Calculated properties

Within DFT (LDA), rhombohedral Al₂B₃P₄As (space group #160) is found to have a volume of 15 Å³/atom.
monoclinic MnRu₅ (space group #10) was studied in vdW-DF-C09, where its density of states within about 0.4 eV of the Fermi level equals 1.122 states/eV per atom, its spin polarisation near the Fermi level equals 1.20 % and its largest spin moment on one atom equals 1.560 μB.
N-type carriers in tetragonal Ba₂Ca₂Bi₂Se (space group #139) was studied in r²SCAN + SOC (remark: The undoped crystal's own electrons and holes change the coefficient by 10 μV/K or more up to 10¹⁸ per cm³ at 600 K and up to 10¹⁹ at 900 K, and the second set's often at heavier doping and lower temperature too. Those values hang on the gap, and on giving electrons and holes the same relaxation time. r2SCAN usually makes a gap too narrow. HSE06 gives these bands a gap of 0.45 eV), where its highest power factor over relaxation time (300 K) equals 2.6 ×10¹⁰ W/(m K² s), its highest power factor over relaxation time (600 K) equals 7.2 ×10¹⁰ W/(m K² s) and its highest power factor over relaxation time (900 K) equals 18 ×10¹⁰ W/(m K² s).
Within r²SCAN+rVV10, orthorhombic YSbTe (space group #62) is found to have a nearest neighbours (Sb–Sb) of 2.88 Å, a nearest neighbours (Y–Sb) of 3.16 Å and a nearest neighbours (Y–Te) of 3.16 Å.
rhombohedral SrCa₃(CO₃)₄ (space group #155) was studied in DFT (r2SCAN), where its electron density of states mass equals 2.6 m_e, its effective density of conduction states at 300 K equals 1.1e+20 per cm³, its distance to the next conduction band equals 0.23 eV, its hole mass equals 5.0 m_e, its hole density of states mass equals 4.1 m_e and its effective density of valence states at 300 K equals 2.1e+20 per cm³.
Within hybrid DFT (HSE06), Ni on Ta's site in AlTaO4 (space group Pbcn) (remark: further charges may be stable) is found to have a transition level above valence band (+1/-2) of 1.05 eV, a transition level below conduction band (+1/-2) of 3.91 eV, a transition level above valence band (-2/-3) of 1.78 eV and a transition level below conduction band (-2/-3) of 3.18 eV.
Within SCAN+rVV10, trigonal BaSrZn₆In (space group #156) is found to have a density of states within about 0.4 eV of the Fermi level of 0.451 states/eV per atom.
Within r²SCAN shifted to the HSE06 gap, monoclinic yttrium pentaphosphide (space group #11) is found to have a refractive index at 589 nm (along c) of 3.46, a refractive index at 589 nm (along b) of 3.76 and a refractive index at 589 nm (perpendicular to the bc plane) of 3.88.
Within DFT (r2SCAN), monoclinic K₂Hg₂(SO₃)Cl₄ (space group #11) is found to have an electron density of states mass of 1.1 m_e, an effective density of conduction states at 300 K of 3e+19 per cm³, a distance to the next conduction band of 0.46 eV, a hole mass of 1.5 m_e, a hole density of states mass of 2.8 m_e and an effective density of valence states at 300 K of 1.2e+20 per cm³.
Within r²SCAN+rVV10, monoclinic Na₃PuHf₂Te₆ (space group #12) is found to have a volume of 29 Å³/atom.
Ca2CrSbO6 (space group P21/c) was studied in r²SCAN + SOC, where its magnetic anisotropy energy equals 0.0045 meV per magnetic atom and its spin magnetisation equals 0.30 T. Experimentally, Ca2CrSbO6 (P21/c) has a saturation moment per atom of 0.235 μB (polycrystal, 2 K, magnetization).
rhombohedral HoBiCd₂O₆ (space group #146) was studied in DFT (r2SCAN) (remark: 4f levels left out), where its energy above hull equals 0.0 meV/atom, its density equals 8.36 g/cm³ and its formation energy with spin-orbit coupling equals -1.807 eV/atom.
rhombohedral Sc₂Ru₃Co (space group #166) was studied in MACE-MPA-0 (machine-learned potential), where its formation energy equals -0.3 eV/atom.
Within DFT (r2SCAN), rhombohedral LiSc₂MgHg₄ (space group #166) is found to have an interband ε2 (3 eV) of 17 and an interband ε2 (5 eV) of 4.2.
triclinic Cu₃Nb₂O₈ (space group #2) was studied in r²SCAN+U, where its energy above hull equals 71 meV/atom and its density equals 5.17 g/cm³.
Within r²SCAN+rVV10, hexagonal Fr₃AuPo (space group #176) is found to have an electrons per atom (filled shells, Au 5d) of 9.9, a band centre from the Fermi level (filled shells, Au 5d) of -4.19 eV, an electrons per atom (filled shells, Po 6p) of 5.3 and a band centre from the Fermi level (filled shells, Po 6p) of -2.38 eV.
Within r²SCAN+rVV10, the (111) monoclinic BiInSe₂ surface (space group #12) is found to have a surface energy of 0.3 J/m2.
MgNiGe2O6 (space group C2/c) was studied in hybrid DFT (HSE06) (remark: without scattering by spins), where its lattice thermal conductivity along a at 300 K by the Boltzmann equation in HSE06 equals 9.60 W/(m K), its lattice thermal conductivity along b at 300 K by the Boltzmann equation in HSE06 equals 9.15 W/(m K), its lattice thermal conductivity along c at 300 K by the Boltzmann equation in HSE06 equals 15.32 W/(m K), its mean lattice thermal conductivity with one isotope of each element at 300 K by the Boltzmann equation in HSE06 equals 11.94 W/(m K) and its lattice thermal conductivity in its best direction at 300 K by the Boltzmann equation in HSE06 equals 17.05 W/(m K).
Within DFT (r2SCAN), the (201) surface of LiAu2Si (space group Pnma) is found to have a surface energy of 0.7 J/m2.
Within HISS, CoCu2Ti4 (space group R-3m) is found to have a density of states within about 0.2 eV of the Fermi level of 0.462 states/eV per atom.
monoclinic iron(II) molybdate (space group #5) was studied in r²SCAN+U shifted to the HSE06 gap, where its computed onset above band gap equals 0.10 eV, its onset of direct absorption at 10 per μm equals 2.62 eV, its direct absorption at 589 nm equals 7.2 per μm and its efficiency of an ideal solar cell 0.5 μm thick by direct absorption equals 27.4 %.
the (120) orthorhombic cobalt diselenide surface (half a layer of Co termination above 2 Se) was studied in DFT (r2SCAN), where its tensile surface stress averaged over directions equals 1.5 N/m.
Within r²SCAN+rVV10, R-3c Ti2O3(01-12) on P-4m2 Si3Ge(112) [diamond structure (110)] is found to have a shortest distance across of 1.75 Å and an interface dipole of -1.82 eV.
The Cl–Re complex (Cl_Se–Re_W) in 2H-tungsten diselenide was studied in hybrid DFT (HSE06) (remark: the donor level of Re_W is probably too deep), where its binding energy (positive if they attract) (Fermi level at the valence band's top) equals -0.66 eV, its binding energy (positive if they attract) (Fermi level at mid-gap) equals -0.15 eV, its binding energy (positive if they attract) (Fermi level at the conduction band's bottom) equals 0.70 eV and its binding energy (positive if they attract) (between neutral defects) equals 0.74 eV.
Within DFT (r2SCAN), orthorhombic CdBeS₂ (space group #33) (at 300 K) is found to have a cubic forces at classical thermal displacements percent of harmonic of 19, a four phonon percent of heat carrying phonons scattering of 8 and a tunnelling percent of conductivity of 2.
Within DFT (r2SCAN), tetragonal Fe₅Ge₇ (space group #107) (remark: doubtful) is found to have a density of 7.392 g/cm³, a mean distance to the nearest neighbour of 2.389 Å, a lattice constant a of 7.616 Å, a lattice constant c of 6.100 Å and a mean distance from the Ge site to its first shell of neighbours of 2.598 Å.
monoclinic Zn₄SiO₆ (space group #4) was studied in DFT (r2SCAN), where its bulk modulus equals 114 GPa.
L12 ZrRh₃ (space group #221) was studied in DFT-PBEsol, where its formation energy equals -0.7 eV/atom.
Within DFT (r2SCAN), amorphous Fe68B18Zr14 (remark: a learned potential made the glass) is found to have a density of 7.215 g/cm³ and a formation energy of -0.027 eV/atom.
Within DFT (r2SCAN), LaPd6Si6 (space group Ibam) is found to have a states at the Fermi level per eV per atom of its element (La 5d) of 0.42, a states at the Fermi level per eV per atom of its element (La 4f) of 0.054, a states at the Fermi level per eV per atom of its element (Pd 4d) of 0.16 and a states at the Fermi level per eV per atom of its element (Si 3p) of 0.20.
Within DFT (r2SCAN), orthorhombic Hf₄FeGa₃ (space group #25) is found to have a net magnetic moment of 0.0 μB/atom.
Within DFT (r2SCAN), Sr2Ag3ZnSn4 (space group P-4m2) is found to have a quadrupole coupling size (Zn) of 5.16 MHz and a highest NQR line (Zn) of 1.55 MHz.